DFT results

| crystal | space group | case | method | volume [Å³ per atom] | experiment |
|---|---|---|---|---|---|
| Ba2Ag3AuIn4 | P-4m2 | - | r2SCAN | 26.9 | - |
| SnAuAg | F-43m, #216 | - | r2SCAN | 22.3 | - |
| lead(II) molybdate | I4<sub>1</sub>/amd, #141 | - | r2SCAN0 | 16.9 | PbMoO4 (I41/a): volume = 14.88 Å³/atom (diffraction) |
| Sn3Si | Imm2 | - | SOGGA | 30.2 | - |
| benitoite-type BaSi<sub>4</sub>O<sub>9</sub> | - | - | r2SCAN | 12.3 | - |
| ordered K<sub>0.5</sub>Na<sub>0.5</sub>SrCl<sub>3</sub> | R3, #146 | +0.75% uniaxial strain along [11-20] | PBEsol | 30.5 | - |
| Au<sub>7</sub>Ag<sub>2</sub> | P-62m, #189 | - | r2SCAN | 17.6 | - |
| C-type lutetia | - | - | PBEsol | 13.7 | volume = 14.04 Å³/atom (diffraction) |
| Ag<sub>3</sub>La<sub>2</sub>Ca | P4/mmm, #123 | - | r2SCAN | 26.9 | - |
| LiLaS2 | P-3m1 | - | HSE06 | 23.8 | - |
| lutetium nickel borocarbide | I4/mmm, #139 | +0.5% uniaxial strain along [001] | r2SCAN | 10.4 | - |
| B<sub>8</sub>P<sub>3</sub>As<sub>4</sub>Sb | Pm, #6 | - | HSE06 | 13.3 | - |
| AlO | I4/mmm | - | SCAN | 12.7 | - |
| C<sub>16</sub>H<sub>22</sub>Br<sub>6</sub>F<sub>2</sub>As<sub>2</sub>Sn | P-1, #2 | - | PET-MAD-S 1.6+D3(BJ) (machine-learned potential) | 13.7 | - |
| Cr<sub>7</sub>BiO<sub>12</sub> | C2/m, #12 | - | PBE+U | 10.6 | - |
| NiAu<sub>5</sub>Sb | P4/mmm, #123 | - | r2SCAN | 18.7 | - |
| RuTi<sub>2</sub>O<sub>7</sub> | Cmc2<sub>1</sub>, #36 | - | r2SCAN+rVV10 | 10.9 | - |
| LaSbTe | P2<sub>1</sub>/m, #11 | - | optB86b-vdW | 30.9 | - |
| Zn<sub>2</sub>MgSr | P6<sub>3</sub>/mmc, #194 | - | r2SCAN | 25.3 | - |
| cubic zinc telluride | - | - | HSE06+D3 | 27.6 | volume = 28.22 Å³/atom (diffraction) |
| Sn4Se3Te | Cmmm | +2.4% biaxial strain in the (010) plane | r2SCAN | 29.8 | - |
| In<sub>5</sub>P<sub>2</sub>Bi<sub>2</sub>Sb | C2, #5 | +1.5% biaxial strain in the (001) plane | r2SCAN | 32.7 | - |
| θ-TaN | P-6m2 | -1.5% biaxial strain in the (10-10) plane | r2SCAN+SOC | 10.5 | unstrained TaN (P-6m2): volume = 10.78 Å³/atom (diffraction) |
| Tm<sub>2</sub>PmLi<sub>3</sub>Te<sub>6</sub> | C2/m, #12 | - | r2SCAN+rVV10 | 28.3 | - |
| Hf<sub>8</sub>ON<sub>2</sub> | C2/m, #12 | - | r2SCAN | 16.7 | - |
| Au<sub>6</sub>MnHf | C2/m, #12 | +2.4% uniaxial strain along [010] | r2SCAN | 17.6 | - |
| La3Cr2N6 | I4/mmm | no spin | r2SCAN | 13.4 | - |
| Hg6As2IBr2 | P-1 | - | r2SCAN+rVV10 | 30.9 | - |
| Ag<sub>2</sub>Br<sub>3</sub> | R-3c, #167 | - | r2SCAN | 26.5 | - |
| HgF | I4/mmm | - | vdW-DF-cx | 17.7 | volume = 18.25 Å³/atom (diffraction) |
| ordered Mg<sub>0.5</sub>Cd<sub>0.5</sub>Se<sub>0.5</sub>S<sub>0.5</sub> | Pmm2, #25 | -2.25% biaxial strain in the (001) plane | HSE03 | 19.9 | - |
| ZnAg<sub>2</sub>SiTe<sub>4</sub> | I-42m, #121 | - | rev-vdW-DF2 | 30.9 | - |